According to G0W0@r²SCAN, Ca2Hf5O12 (P-1, triclinic) has an offset of the lowest direct bandgap above the fundamental bandgap in one-shot GW before excitonic corrections of 0.21 eV.

According to r2SCAN meta-GGA, MgCd2ZnSO3 (Pm, monoclinic) (+1.6% uniaxial strain along [010]) has a calculated smallest direct gap of 1.041 eV.

According to r2SCAN meta-GGA, Y2Mg3Pd2 (C2/m, monoclinic) has an average Bader charge of Y of 1.57 e, an average Bader charge of Mg of 0.76 e and an average Bader charge of Pd of -2.70 e.

At the r²SCAN+U level, LaMnSbO6 (P312, trigonal) (at 600 K) shows a lattice thermal conductivity along the a axis within a single 100 nm grain of 3.7 W/mK, a κL along b in a single 100 nm grain of 3.7 W/mK and a c-axis κph within one 100 nm crystallite of 2.8 W/mK.

At the HSE06 hybrid DFT level, Si4C3Ge (Pmm2, orthorhombic) shows a lowest optical-branch frequency at the BZ center (negative for an imaginary mode) of 140.3 cm⁻¹.

At the r2SCAN meta-GGA level, HfNb2Fe9 (R-3m, rhombohedral) shows a formation energy per atom of -0.04 eV per atom.

According to r²SCAN+rVV10, WSe2 (P6_3mc, hexagonal) (remark: without LO-TO splitting) has an ω_max(Γ) of 311 cm⁻¹. Experiment gives WSe2 (P63/mmc) a highest zone-centre phonon of 310 cm⁻¹ (resonant Raman scattering).

At the HSE06 hybrid DFT level, K2CaMgSb2 (P-4m2, tetragonal) shows a calculated lowest direct bandgap of 1.98 eV, a calculated band gap with SOC of 1.80 eV and a calculated Eg^dir (with SOC) of 1.80 eV.

According to r2SCAN meta-GGA, Na6Si2O7 (C2/m, monoclinic) has a theoretical density of 2.409 g/cm³, an average nearest-neighbor distance of 1.869 Å, a lattice parameter a of 12.49 Å, a lattice constant b of 9.898 Å, a c-axis lattice parameter of 10.73 Å and a conventional unit cell angle β of 107.5 °.

According to DFT (PBEsol), CsZnTlH4 (I4mm, tetragonal) has a formation energy per atom of 0.03 eV per atom.

At the r2SCAN meta-GGA level, LiB13C2 (Imma, orthorhombic) shows an electron Fröhlich parameter αe of 1.57, an electron polaron binding energy of 46 meV, an electron polaron effective mass of 1.3 m₀, a Fröhlich electron-phonon coupling parameter for holes of 2.24, a polaron binding energy Ep (holes) of 62 meV and an effective mass of the hole polaron of 2.5 m₀.

According to HSE06 hybrid DFT, a random solid solution of CdSe0.636S0.364 (P6_3mc, hexagonal) has a calculated VBM–CBM gap of 1.77 eV.

According to SevenNet-l3i5 (machine-learned potential), Ta2MoVC4 (Pmm2, orthorhombic) has a lowest optical-branch frequency at the BZ center (negative for an imaginary mode) of 106.3 cm⁻¹.

According to r2SCAN meta-GGA, Ca2Rh5AgSi2 (P4/mbm, tetragonal) has a main component Vzz of the EFG tensor at Si of 1.78 ×10²¹ V/m² and a η of the EFG at Si of 0.61.

According to r²SCAN + SOC, electron transport in Ta3S2 (Aem2, orthorhombic) (remark: The undoped crystal's own electrons and holes change the coefficient by 10 μV/K or more up to 10²⁰ per cm³ at 300 K, up to 10²⁰ at 600 K and up to 10²¹ at 900 K, and the second set's often at heavier doping and lower temperature too. Those values, of which some even have their sign reversed, hang on the overlap, and on giving electrons and holes the same relaxation time. r2SCAN can close a real gap. HSE06 gives these bands no gap) has a Seebeck coefficient (1e+18 cm⁻³ doping, 900 K) of 13 μV/K, a Seebeck coefficient (1e+19 cm⁻³ doping, 900 K) of 12 μV/K, a Seebeck coefficient (1e+20 cm⁻³ doping, 900 K) of -4 μV/K and a Seebeck coefficient (1e+21 cm⁻³ doping, 900 K) of -56 μV/K.

According to r2SCAN meta-GGA, LaY2In (P4/mmm, tetragonal) has a formation energy per atom of -0.33 eV per atom.